formula & space group & case & method & result & measured \\
\hline
Sb$_2$O$_3$ & #40 & - & r2SCAN+rVV10 & theoretical minimum vertical gap between the valence and conduction bands 3.58 eV & Sb2O3 (orthorhombic, Pccn): optical gap 3.3 eV \\
HfWRuC & P-6m2 & - & PET-OMAD-S (machine-learned potential) & enthalpy of formation -0.28 eV atom⁻¹ & - \\
TbLuW2C3 & Cm & - & PET-OMat, quasi-harmonic to first order, on a structure that the potential relaxed and DFT didn't & average linear thermal expansion coefficient at 300 K (machine-learning potential) 5.5 ppm/K; average coefficient of linear thermal expansion between 300 and 1000 K from a machine-learned interatomic potential 6.3 ppm/K; Grüneisen γ (300 K, ML potential) 1.18; thermal pressure coefficient at 300 K from a machine-learning potential 2.69 MPa/K & - \\
RbAlS$_2$ & #5 & - & r2SCAN+rVV10 & theoretical minimum vertical gap between the valence and conduction bands 3.20 eV & - \\
Ho$_2$OsGa$_6$ & #225 & - & DFT (r2SCAN) & mass per unit volume 9.50 g cm⁻³; formation energy ΔE$_{cp}$ relative to the most competing phases 68 meV atom⁻¹; N(E$_F$) 0.51 per eV per atom & - \\
Ca$_2$Bi$_5$Sb & #123 & - & r2SCAN, for the best-conducting or the mean polarisation & lowest plasmon energy ħω_p (highest-conductivity or averaged polarization) 13.47 eV & - \\
InGaN$_2$ & #166 & under biaxial strain of -2% in the (0001) plane & HSE06@PBE & theoretical bandgap 1.78 eV & In0.5Ga0.5N (alloy, wurtzite, P63mc): band gap 1.75 eV (film, 295 K, optical absorption) \\
MgH2TeO5 & C2/c & - & DFT (PBE) & electron band mass 0.52 mₑ & - \\
YAg$_2$Zn$_3$ & #191 & element: Y & PET-MAD, harmonic, on a structure that the potential relaxed and DFT didn't & 1D u$_{rms}$ (Y, 298 K, ML potential) 0.106 angstrom & - \\
pyrochlore Cd$_2$Ta$_2$O$_7$ & - & - & MACE-MPA-0 (machine-learned potential) & bulk modulus B 164 GPa & - \\
layered alpha-LiAlO$_2$ & - & uniaxial strain ε = -1.5% along [0001] & rigid-ion Morse (force field) & atomic volume 7.9 Å^3/atom & unstrained LiAlO2 (P41212): volume 10.52 Å³/atom (diffraction) \\
In$_2$AlN$_3$ & #44 & using the Ga$_2$AlN$_3$ cell parameters & r2SCAN+D4 & electron band mass 0.21 mₑ & - \\
KBS2O8 & P-4 & - & hybrid DFT (HSE06) & theoretical bandgap 7.64 eV & - \\
AgAl3 & I4/mmm & - & PET-OMAD-S (machine-learned potential) & elastic stiffness constant C$_{44}$ 22.16 GPa; isotropic Poisson ratio (VRH) 0.359; polycrystalline longitudinal elastic wave velocity v$_l$ 4.989 km/s; transverse sound velocity v$_t$ of the polycrystalline aggregate 2.341 km/s; θ$_D$ from elastic constants 308.8 K & - \\
LiTlCaO3 & Imm2 & - & DFT (r2SCAN) & net spin moment 0.00 μB per atom & - \\
Li$_2$CrO$_4$ & #82 & NSP calculation & DFT (PBE) & enthalpy of formation -2.03 eV atom⁻¹ & Li2CrO4 (R-3): formation enthalpy -1389 kJ/mol, or -2.056 eV/atom (298.15 K, National Bureau of Standards evaluation of thermochemical measurements) \\
BaLa2ZnS5 & I4/mcm & - & DFT (PBE) & atomic volume 24.5 Å^3/atom & volume 24.20 Å³/atom (diffraction) \\
Ti$_2$O$_3$ & #164 & - & DFT (PBEsol) & elastic stiffness constant C$_{33}$ 24.12 GPa; elastic stiffness constant C$_{44}$ 15.10 GPa; isotropic Poisson ratio (VRH) 0.245; polycrystalline longitudinal elastic wave velocity v$_l$ 5.021 km/s; transverse sound velocity v$_t$ of the polycrystalline aggregate 2.917 km/s; θ$_D$ from elastic constants 434.6 K & Ti2O3 (R-3c): Debye temperature 674 K (calorimetric, specific heat); Ti2O3 (α-Al2O3 type, R-3c): Poisson's ratio 0.303 (300 K, Hill average of single-crystal constants, ultrasonic pulse), longitudinal speed of sound 8.523 km/s (300 K, Hill average of single-crystal constants, ultrasonic pulse), transverse speed of sound 4.529 km/s (300 K, Hill average of single-crystal constants, ultrasonic pulse) \\
Mn$_2$Co$_4$GaAs & #123 & double counting: fixed, kelvin: 600 & PBEsol+DMFT at 600 K with a fixed double counting & magnetic-ion PDOS normalized to the total DOS at the poorer DMFT gap edge (0 when the gap is absent or determined by a wide band) 0.0 % & - \\
Sr$_2$Hg$_2$SeS$_3$ & #6 & - & hybrid DFT (HSE06) & net spin moment 0.00 μB per atom & - \\
HB$_4$O$_5$F$_3$ & #1 & - & DFT (r2SCAN) & mass per unit volume 2.55 g cm⁻³; atomization energy per atom 5.89 eV atom⁻¹ & - \\
HfTa$_3$C$_4$ & #123 & using the HfZr$_3$C$_4$ cell parameters & BLYP & DOS near E$_F$ (about ±0.2 eV) 0.380 states/eV per atom & - \\
AgCoF$_3$ & #62 & - & r2SCAN+U & net spin moment 0.00 μB per atom & - \\
InAl$_2$N$_3$ & #119 & - & DFT (PBEsol) & theoretical E$_g$^dir 1.738 eV & - \\